- Co2CuS4 (cubic, Fd-3m, Z = 8): cell volume V (experimental) 851 Å³
- Na2Ti2As2O (anti-K2NiF4 type, I4/mmm, 14 atoms per cell, 310 K, powder neutron diffraction): cell volume V (experimental) 255 Å³
- Ba4Ga2O7 (P21/c, 78 atoms per cell, diffraction): cell volume V (experimental) 1360 Å³
- C9H4BN2S2 (P-1, Z = 2, 173 K, diffraction): cell volume V (experimental) 470 Å³